First-principles data

Ti(CO3)2 in P21/c
functional: HSE06 hybrid DFT
calculated band gap: 3.5 eV

intermetallic LuNi₄Au in F-43m
functional: r2SCAN meta-GGA
calculated band gap: 0.0 eV

perovskite potassium tantalate, based on the r2SCAN crystal structure
functional: evGW0
calculated band gap: 4.1 eV
experimental value: band gap 3.6 eV (powder, diffuse reflectance absorption spectroscopy)

Hg₄SeTe₃ in P3m1, using the Hg₄STe₃ cell parameters
functional: HSE06 hybrid DFT
calculated band gap: 0.0 eV

TaWO₆ (tantalum tungsten oxide) in Fm-3m
functional: HSE06 hybrid DFT
calculated band gap: 0.0 eV

RbErSeS in R3m
functional: HSE06 hybrid DFT
remark: 4f levels left out
calculated band gap: 2.9 eV

Mg₄ZnTe₅ (magnesium zinc telluride) in R3m
functional: sX-LDA
calculated band gap: 2.2 eV

Ga2B2P3Sb in R3m
functional: HSE06 hybrid DFT
calculated band gap: 1.2 eV

Cs₄NaNp₃O₁₂ (cesium sodium neptunium oxide) in Immm
functional: HSE06 hybrid DFT
calculated band gap: 2.8 eV

La₅Ge₂Te in I4/mcm
functional: r2SCAN meta-GGA
calculated band gap: 0.0 eV

TcOF₂ in Pnna
functional: HSE06 hybrid DFT
calculated band gap: 2.6 eV

phosphorus pentasulfide (P₂S₅) in C2/c
functional: r2SCAN+rVV10
calculated band gap: 1.8 eV

intermetallic Ti₃CoIr₂ in Cmmm
functional: r2SCAN meta-GGA
calculated band gap: 0.0 eV

SrLi₂PH in Cmcm
functional: HSE06 hybrid DFT
calculated band gap: 2.1 eV

PbGe₃O₈ in P2/m
functional: TPSSh
calculated band gap: 1.5 eV

TaV₅C₆ (tantalum vanadium carbide) in C2/m, (010) surface, t_film = 13.3 Å
functional: HSEsol
calculated band gap: 0.0 eV

BiCuO(AsO4) in P-1
functional: HSE06 hybrid DFT
calculated band gap: 3.9 eV

intermetallic Co₂NbGa in Fm-3m
functional: r2SCAN+rVV10
calculated band gap: 0.0 eV

CuNiF₄ (copper nickel fluoride) in Cmmm
functional: HSE06 hybrid DFT
calculated band gap: 3.7 eV

Al₃In₂As₃P₂ in R3m, -1% equibiaxial strain in (0001)
functional: RS-DDH
calculated band gap: 2.0 eV

ZrRhCuSi2 in I-4m2
functional: BEEF-vdW
calculated band gap: 0.0 eV

strontium hexaferrite (SrFe₁₂O₁₉)
functional: HSEsol
calculated band gap: 2.5 eV
experimental value: smallest direct gap 1.7 eV

cuprous ferrite (CuFeO₂) in Pna2₁
functional: r2SCAN+U
calculated band gap: 1.0 eV
experimental value: CuFeO2 (delafossite, R-3m): band gap 1.5 eV

BaSr₃Ga₄Si₄ (barium strontium gallium silicide) in P-6m2
functional: HSE06 hybrid DFT
calculated band gap: 0.0 eV